Y4Pd2Ga5 [P2/m] was studied in r2SCAN, where its Y 4d PDOS at EF (states/eV/Y atom) equals 0.68, its Pd 4d PDOS at EF (states/eV/Pd atom) equals 0.12, its Ga 4s PDOS at EF (states/eV/Ga atom) equals 0.034 and its Ga 4p PDOS at EF (states/eV/Ga atom) equals 0.43. Within HSE06, a calcium-on-hafnium substitution (CaHf) in a-Al25Hf12.5O62.5 (at.%) (mean of the individual site values) (remark: this method missed its lab check; a learned potential made the glass) is found to have a vertical trap level above the valence band edge for q = -1 → -2 of 3.12 eV and an energy separation from the vertical -1 → -2 level up to the conduction band edge of 2.61 eV. Within dielectric-dependent PBE0, an amorphous In2O3/Si gate stack (remark: a learned potential made the glass; this method failed its lab check) is found to have a calculated band-gap energy of the gate insulator of 2.353 eV. The (100) surface of La2Ni2Ga [Cmmm] (5.9 Å film) was studied in PBEsol, where its surface energy per unit area equals 1.28 J/m2. Ba3Te2O9 [P6_3/mmc] (temperature: 600 K) was studied in r2SCAN, where its frequency ω at which the normalized cumulative κL of 100 nm grains reaches 50% equals 61 cm^-1 and its frequency ω at which the normalized cumulative κL of 100 nm grains reaches 90% equals 360 cm^-1. Ta3RuRh2 [Imma] was studied in r2SCAN, where its unscreened Drude plasma energy equals 5.42 eV, its smallest eigenvalue of the unscreened plasma frequency tensor equals 4.78 eV, its ħω of the lowest plasmon equals 10.05 eV, its solar absorptance αs (opaque) equals 37 %, its luminous transmittance of a 10 nm thick film equals 16 % and its spectral width of the hyperbolic regime equals 0.00 eV. Within r2SCAN, Pu2Ni4GaSi3 [P-4m2] is found to have an average Bader volume of Pu of 19.1 Å³, an average Bader volume of Ni of 13.9 Å³, an average Bader volume of Ga of 13.6 Å³ and an average Bader volume of Si of 14.7 Å³. YBiS [P4/nmm] was studied in r2SCAN+rVV10, where its volume-specific absorption cross-section σ_abs/V of a small sphere in H₂O (400–700 nm) equals 35 μm²/μm³ and its volume-specific absorption cross-section σ_abs/V of a small sphere in H₂O (700–1350 nm) equals 1.1 μm²/μm³. Within r2SCAN+U and HSE06, Rb2NaMnF6 [I4/mmm] is found to have a wavenumber of the most intense infrared band of 554 cm^-1, an IIR of the strongest band of 807 km/mol, a combined IR intensity of all vibrational modes of 1901 km/mol and a maximum polar LO phonon wavenumber of 614 cm^-1. Mobile holes (h⁺) in scandium selenite [P6_3/m] was studied in r2SCAN + SOC (remark: The holes are so heavy that they may hop rather than move in bands, which the calculation assumes), where its thermopower at room temperature for a doping level of 1e+18 cm⁻³ equals 770 uV/K, its thermopower at room temperature for a doping level of 1e+19 cm⁻³ equals 572 uV/K, its thermopower at room temperature for a doping level of 1e+20 cm⁻³ equals 373 uV/K and its thermopower at room temperature for a doping level of 1e+21 cm⁻³ equals 171 uV/K. YBi3V4O16 [C222] was studied in r2SCAN, where its dominant Raman mode frequency equals 886 cm^-1, its Raman peak area percent (strongest line) equals 31, its absolute Raman efficiency of the dominant peak equals 800 ×10⁻⁹ per cm per sr, its total Raman scattering efficiency equals 2600 ×10⁻⁹ per cm per sr and its mean optical dielectric constant equals 4.99. Ba2CaCu3F14 [C2/c] (temperature: 300 K) was studied in r2SCAN, where its a-axis lattice thermal conductivity of a single 100 nm grain equals 0.93 W/(m·K), its single-grain lattice thermal conductivity κl (b axis, 100 nm grain) equals 1.4 W/(m·K) and its lattice contribution to the thermal conductivity along c within one grain of size 100 nm equals 1.1 W/(m·K). Within r2SCAN, zeta-CoZn13 is found to have a Co 3d PDOS at EF (states/eV/Co atom) of 0.52 and a Zn 3d PDOS at EF (states/eV/Zn atom) of 0.004. Sr2Pd6As3 [P-62m] was studied in r2SCAN, where its elastic stiffness constant C11 equals 151 GPa, its elastic stiffness constant C12 equals 78.9 GPa, its elastic stiffness constant C13 equals 70.1 GPa, its elastic stiffness constant C33 equals 157 GPa and its elastic stiffness constant C44 equals 38.9 GPa. The (10-11) surface of Ca3(AsO4)2 [R-3m] was studied in r2SCAN+rVV10, where its surface energy per unit area equals 0.91 J/m2. ZnWO4 [P2/c] was studied in r2SCAN+D3, where its low-frequency dielectric constant equals 17.4. In the lab, it shows a static permittivity of 15 (microwave permittivity).